{"compound": "CsInI2", "space_group": "#14", "method": "r2SCAN+rVV10", "average volume per atom [Å^3/atom]": 46}
{"compound": "CdSn3O4", "space_group": "#38", "method": "DFT-LDA", "average volume per atom [Å^3/atom]": 16}
{"compound": "NaSr4B3N6", "space_group": "#229", "method": "DFT-LDA", "average volume per atom [Å^3/atom]": 15, "lab value": "volume 15.48 Å³/atom (diffraction)"}
{"compound": "Li8Fe4O11", "space_group": "#1", "method": "r2SCAN+U", "average volume per atom [Å^3/atom]": 9}
{"compound": "Ti2Al4C5", "space_group": "#166", "method": "DFT (r2SCAN)", "average volume per atom [Å^3/atom]": 11}
{"compound": "BaSb2O6", "space_group": "P4/mmm", "system": "-2% biaxial strain in the (001) plane", "method": "MS1", "average volume per atom [Å^3/atom]": 14, "lab value": "unstrained BaSb2O6 (P-31m): volume 15.59 Å³/atom (294 K, diffraction)"}
{"compound": "CdZn4S3Se2", "space_group": "I-4m2", "method": "DFT (r2SCAN)", "average volume per atom [Å^3/atom]": 22}
{"compound": "ScTiCu4In2", "space_group": "#107", "method": "DFT (r2SCAN)", "average volume per atom [Å^3/atom]": 16}